composition	value (experimental) [cal/mol]
Ti (P63/mmc, polycrystal): Enthalpy of the composition-invariant bcc (beta) to hcp (massive alpha) transformation in Ti with 17.5 wt% (8.6 at%) Ag, H(hcp) minus H(bcc) at the transformation temperature; negative means heat is released (uncertainty 40 cal/mol)	-525